Simulation summary

WC run on D022 niobium trialuminide (I4/mmm, No. 139), +1% axial strain in the [110] direction finished: density of states within about 0.2 eV of the Fermi level = 0.133 states/eV per atom
PBE run on RuRh (R-3m, No. 166) finished: density of states within about 0.2 eV of the Fermi level = 0.999 states/eV per atom, mean Fermi velocity = 6.238 10⁵ m/s, Drude plasma energy (mean over directions) = 9.343 eV, Drude plasma energy (in the basal plane) = 9.596 eV, Drude plasma energy (along c) = 8.815 eV, resistivity times mean free path, ρλ (mean over directions) = 4.096 10⁻¹⁶ Ω m²
optB88-vdW run on L12 CrPt3 (Pm-3m) finished: density of states within about 0.2 eV of the Fermi level = 1.318 states/eV per atom, spin polarisation near the Fermi level = 55.10 %, largest spin moment on one atom = 2.786 μB [experiment: ordered moment 2.22 μB (for Cr, 300 K, ordered alloy)]
TPSS run on B19 TiPt (Pmma), on the lattice of MoPt finished: density of states within about 0.2 eV of the Fermi level = 0.997 states/eV per atom, mean Fermi velocity = 3.345 10⁵ m/s
r2SCAN run on B2 CaTl finished: density of states within about 0.2 eV of the Fermi level = 0.436 states/eV per atom, mean Fermi velocity = 10.26 10⁵ m/s
LDA run on Cu3Au-type PtCu3 finished: density of states within about 0.2 eV of the Fermi level = 0.464 states/eV per atom, mean Fermi velocity = 5.152 10⁵ m/s
vdW-DF-cx run on half-Heusler LiInGe finished: density of states within about 0.2 eV of the Fermi level = 0.035 states/eV per atom
PBE run on RuAl6 (R-3, No. 148) finished: density of states within about 0.2 eV of the Fermi level = 0.263 states/eV per atom
rev-vdW-DF2 run on Ge2InBiTe5 (P3m1, No. 156) finished: density of states within about 0.2 eV of the Fermi level = 0.322 states/eV per atom
BLYP run on CoPtPd2Si4 (Pm, No. 6) finished: density of states within about 0.2 eV of the Fermi level = 0.296 states/eV per atom
PBE run on (10-10) SiNb2N3 surface (P-3m1, No. 164), 7.4 Å thin film finished: density of states within about 0.2 eV of the Fermi level = 0.577 states/eV per atom
r2SCAN run on TaWTiRu (F-43m) finished: density of states within about 0.2 eV of the Fermi level = 0.532 states/eV per atom, mean Fermi velocity = 4.749 10⁵ m/s, shear modulus (Hill average) = 78.17 GPa, Young's modulus (Hill average) = 211.8 GPa, elastic constant C11 = 377.7 GPa, elastic constant C12 = 176.2 GPa
SCAN run on YC6 (Pm-3m, No. 221) finished: density of states within about 0.2 eV of the Fermi level = 0.290 states/eV per atom
PBE run on PtAl4 (I4/mmm) finished: density of states within about 0.2 eV of the Fermi level = 0.388 states/eV per atom
r2SCAN run on MoW2 (I4/mmm) finished: density of states within about 0.2 eV of the Fermi level = 0.466 states/eV per atom, mean Fermi velocity = 7.621 10⁵ m/s, Drude plasma energy (mean over directions) = 7.702 eV, Drude plasma energy (in the basal plane) = 7.690 eV, Drude plasma energy (along c) = 7.728 eV, resistivity times mean free path, ρλ (mean over directions) = 7.967 10⁻¹⁶ Ω m²
rev-vdW-DF2 run on cobalt ditelluride (CoTe2), ultrathin sheet, 180°-twisted bilayer, Te-on-Te stacking finished: density of states within about 0.2 eV of the Fermi level = 0.591 states/eV per atom
WC run on Ti2AlN MAX phase finished: density of states within about 0.2 eV of the Fermi level = 0.461 states/eV per atom
LDA run on gold (Au), slab cut parallel to the (110) plane, ≈13-Å-thick layer finished: density of states within about 0.2 eV of the Fermi level = 0.292 states/eV per atom
r2SCAN run on Nb2ZrCN2 (P3m1, No. 156) finished: density of states within about 0.2 eV of the Fermi level = 0.425 states/eV per atom, Drude plasma energy (mean over directions) = 7.197 eV, Drude plasma energy (in the basal plane) = 7.265 eV, Drude plasma energy (along c) = 7.059 eV, resistivity times mean free path, ρλ (mean over directions) = 7.360 10⁻¹⁶ Ω m², resistivity times mean free path, ρλ (in the basal plane) = 7.114 10⁻¹⁶ Ω m²
r2SCAN run on HfN (P63/mmc) finished: density of states within about 0.2 eV of the Fermi level = 0.250 states/eV per atom
rVV10 run on fcc copper finished: density of states within about 0.2 eV of the Fermi level = 0.307 states/eV per atom, mean Fermi velocity = 10.90 10⁵ m/s, Drude plasma energy (mean over directions) = 8.889 eV, resistivity times mean free path, ρλ (mean over directions) = 6.829 10⁻¹⁶ Ω m² [experiment: plasma energy 9.3 eV (optical constants)]
PBEsol run on HfNbC2 (P4/mmm, No. 123) finished: density of states within about 0.2 eV of the Fermi level = 0.298 states/eV per atom, mean Fermi velocity = 7.073 10⁵ m/s, shear modulus (Hill average) = 206.2 GPa, Young's modulus (Hill average) = 498.2 GPa, elastic constant C11 = 544.3 GPa, elastic constant C12 = 188.6 GPa
LDA run on nickeline (nickel arsenide) (P63/mmc, No. 194) finished: density of states within about 0.2 eV of the Fermi level = 0.540 states/eV per atom, mean Fermi velocity = 5.917 10⁵ m/s
r2SCAN run on Ti (P6/mmm), +1% uniaxial strain along [1-100] finished: density of states within about 0.2 eV of the Fermi level = 0.792 states/eV per atom, mean Fermi velocity = 2.155 10⁵ m/s, Drude plasma energy (mean over directions) = 2.621 eV, resistivity times mean free path, ρλ (mean over directions) = 20.46 10⁻¹⁶ Ω m², energy relative to the unstrained cell = 0.907 meV/atom, uniaxial stress, positive in tension = 1.744 GPa [experiment: unstrained Ti (P63/mmc): plasma energy 2.52 eV (Drude fit by eye to infrared optical constants)]
LDA+SOC run on MoVC2 (P-3m1) finished: density of states within about 0.2 eV of the Fermi level = 0.716 states/eV per atom, mean Fermi velocity = 3.126 10⁵ m/s
vdW-DF-cx run on (100) rutile chromium dioxide surface (P42/mnm, No. 136), 11.1 Å thin film finished: density of states within about 0.2 eV of the Fermi level = 0.354 states/eV per atom, spin polarisation near the Fermi level = 99.96 %, largest spin moment on one atom = 2.182 μB
LDA run on lead (Pb) (Fm-3m, No. 225), at 1 GPa finished: density of states within about 0.2 eV of the Fermi level = 0.486 states/eV per atom, mean Fermi velocity = 14.38 10⁵ m/s
PW91+SOC run on MoAg (Pmma, No. 51), same cell size and shape as MoIr finished: density of states within about 0.2 eV of the Fermi level = 0.680 states/eV per atom, mean Fermi velocity = 4.622 10⁵ m/s
r2SCAN run on WC-type molybdenum phosphide finished: density of states within about 0.2 eV of the Fermi level = 0.385 states/eV per atom, mean Fermi velocity = 6.209 10⁵ m/s
PBEsol run on MoC2 (P6/mmm), on the lattice of MoB2 finished: density of states within about 0.2 eV of the Fermi level = 0.678 states/eV per atom, mean Fermi velocity = 6.064 10⁵ m/s, Drude plasma energy (mean over directions) = 10.33 eV, Drude plasma energy (in the basal plane) = 10.64 eV, Drude plasma energy (along c) = 9.663 eV, resistivity times mean free path, ρλ (mean over directions) = 3.477 10⁻¹⁶ Ω m²
WC run on Li2PdIn (F-43m, No. 216) finished: density of states within about 0.2 eV of the Fermi level = 0.366 states/eV per atom, mean Fermi velocity = 8.933 10⁵ m/s
PW91 run on NaZnSb (P4/nmm) finished: density of states within about 0.2 eV of the Fermi level = 0.106 states/eV per atom